{"formula": "Rb (Im-3m, 2 atoms per cell)", "source": "experimental", "volume of the unit cell [Å³]": 174.2}
{"formula": "CrB (Cmcm, 8 atoms per cell, powder, X-ray diffraction)", "source": "experimental", "volume of the unit cell [Å³]": 68.5}